First-principles data

PBE+D3(BJ) gives In1 Li1 in Pm-3m, cubic an atomic volume of 18.3 A^3/atom. In experiments on In1 Li1 (Fd-3m), the volume is 19.53 Å³/atom (diffraction).

r2SCAN+rVV10 gives Pb4Se3Cl2 in P-3m1 a largest principal effective mass of holes of 5.00 m0, a splitting between the top two valence bands at the VBM of 0.68 eV, a smallest vertical gap to the next band up among states near the conduction band edge of 0.67 eV, a smallest separation ΔE_min to the next band for near-edge hole states of 0.46 eV and an electron effective mass averaged in the layer plane of 0.19 m0.

WC predicts that Ni2 Pd1 Pt1 in R3m, rhombohedral has a magnetic moment per atom of 0.48 μB per atom.

r²SCAN predicts that Nb3 S6 Sn1 in P6322, hexagonal has a smallest principal value of the plasma frequency tensor of 0.70 eV, an ω_p (maximum over directions) of 2.72 eV, an rms electron velocity at the Fermi level of 3.79 10⁵ m/s, a ρ_0λ of 37.2 10⁻¹⁶ Ω m², a product of bulk resistivity and mean free path along the most favourable axis of 25.8 10⁻¹⁶ Ω m² and a ρλ along the worst axis of 315.8 10⁻¹⁶ Ω m².

vdW-DF-cx gives NaCl-type SrS a computed E_gap of 2.45 eV. In experiments on SrS (Fm-3m), the band gap is 4.1 eV (298 K).

rev-vdW-DF2 predicts that beta-LiAsSe2 has a magnetic moment per atom of 0.00 μB per atom.

LDA predicts that a sheet of Sn3GeSe8 in P-3m1 (2 layers) has a cleavage energy E_cl of 0.24 J m⁻².

PBEsol gives Al4PAs3 in I-42m a computed E_gap of 1.24 eV.

r²SCAN gives body-centered cubic Rb (1.5 GPa) an electron-phonon resistivity at 300 K of 2.3 μΩ-cm. Experimentally, Rb (bcc, Im-3m) at ambient pressure has a resistivity of 13.1 μΩ cm (298 K).

LDA predicts that As1 Ir1 Sn1 in Pmn21, orthorhombic has a magnetic moment per atom of 0.00 μB per atom.

r2SCAN+rVV10 gives Ag1 Cd1 Te2 Tl1 in I-4m2, tetragonal a mass per unit volume of 7.62 g/cc, an energy relative to the most stable decomposition products of 40 meV per atom and an E_coh of 2.67 eV/atom.

DD-RSH-CAM with spin-orbit coupling gives Ca1 N2 Zn2 in P-3m1, trigonal a computed lowest direct band-to-band transition energy minus band gap in DD-RSH-CAM of 0.00 eV.

HSE06 predicts that Ca1 Hg1 O2 in R-3m, rhombohedral has a magnetic moment per atom of 0.00 μB per atom.

r2SCAN+rVV10 predicts that anti-CdCl2-type Cs2O has a formation energy from the elements of -1.20 eV/atom. In the lab, Cs2O (R-3m) shows a formation enthalpy of -345.9 kJ/mol (298 K, thermochemical tables).

r²SCAN gives O4 P1 Tl3 in P63, hexagonal a magnetic moment per atom of 0.00 μB per atom.

r²SCAN predicts that SrPd2AuGa2 in Imma has a mass per unit volume of 9.22 g/cc, an E_coh of 3.90 eV/atom and a density of states at the Fermi level of 0.30 per eV per atom.

HSE06 gives Ca1 Hf1 O6 Y2 in Cm, monoclinic a computed direct band gap of 5.36 eV, a mass per unit volume of 5.97 g/cc and an energy relative to the most stable decomposition products of 100 meV per atom.

PET-OMAD-S (machine-learned potential) gives Fe4 Nb3 Sb4 V1 in P-43m, cubic a bulk modulus K of 177 GPa.

r2SCAN+rVV10 predicts that ordered Ag2I0.5Br2Cl0.5 in Cm, monoclinic has a mass per unit volume of 5.83 g/cc and an E_coh of 2.51 eV/atom.

r²SCAN predicts that ReF4 in Cmce has a maximum magnetic moment on an individual atom of 1.32 μ_B, a magnetic polarization J of 0.00 T and an energy gain of the FM state over the most stable alternative spin configuration of -61 meV per magnetic atom.

optB86b-vdW gives cubic SrTiO3 in Pm-3m an atomic volume of 12.0 A^3/atom. Experiment gives SrTiO3 (Pm-3m) a volume of 11.91 Å³/atom (diffraction).

r2SCAN+rVV10 predicts that Ca2GeSbBr5 in P3m1 has a magnetic moment per atom of 0.00 μB per atom.

PBE predicts that Pt1 Si1 U1 in Pnma, orthorhombic has a maximum magnetic moment on an individual atom of 1.78 μ_B, a magnetic polarization J of 0.42 T, a Fermi-level spin polarization magnitude of 86 % and an energy gain of the FM state over the most stable alternative spin configuration of 8 meV per magnetic atom. When Pt1 Si1 U1 (alloy, Imma) is measured, the ordered moment is 1.3 μB (for U, 1.5 K, neutron powder diffraction).

r²SCAN predicts that Na3As-type Li3P has a hole effective mass (harmonic mean over directions) of 0.664 m0.

r²SCAN predicts that Cs2 Se1 in Pnma, orthorhombic has a mass per unit volume of 4.26 g/cc, an energy relative to the most stable decomposition products of -170 meV per atom and an E_coh of 2.58 eV/atom. In experiments on Cs2 Se1 (phase not stated), the density is 4.39 g/cm³ (pycnometric) and the cohesive energy is 2.85 eV per atom (heats of formation).

r²SCAN gives antifluorite Rb2Se in Fm-3m (at 1 GPa) an atomic volume of 40.9 A^3/atom. In experiments on Rb2Se (Fm-3m) at ambient pressure, the volume is 42.97 Å³/atom (diffraction).

r²SCAN predicts that Pd2 Sb1 Te1 in P-6m2, hexagonal has a formation energy from the elements of -0.40 eV/atom.

the RPA on formation and cohesion (on PBEsol's orbitals) gives marcasite-type RuTe2 in Pnnm an E_f (RPA) of -0.41 eV/atom and a cohesive energy E_coh from ACFDT-RPA of 4.01 eV/atom. Experiment gives RuTe2 (Pa-3) a formation enthalpy of -121.1 kJ/mol, or -0.4184 eV/atom (powder, 298.15 K, Knudsen effusion mass spectrometry at 860-1030 K).

PET-MAD gives La1 Mn2 Si2 (001) in I4/mmm, tetragonal a MLIP molecular adsorption energy of N2 (MLIP-relaxed structures) of -0.86 eV.

at 0 K, r2SCAN gives δ-Al(OH)3 a largest clamped electro-optic coefficient of 0.31 pm/V, a maximum clamped electro-optic figure of merit n³r of 1.4 pm/V and a clamped n³r/ε in the optimal direction (ε parallel to the applied field) of 0.22 pm/V.

PBE predicts that C3 Nb1 Ta2 in Immm, orthorhombic has an a of 3.166 angstrom, a lattice constant b of 4.482 angstrom, a c lattice constant of 9.507 angstrom, a mass per unit volume of 12.08 g/cc, an avg. NN distance r_NN of 2.233 angstrom and a smallest interatomic separation of 2.230 angstrom.

PBEsol gives Be1 Ca2 Pd1 Pt2 in C2/m, monoclinic a magnetic moment per atom of 0.00 μB per atom.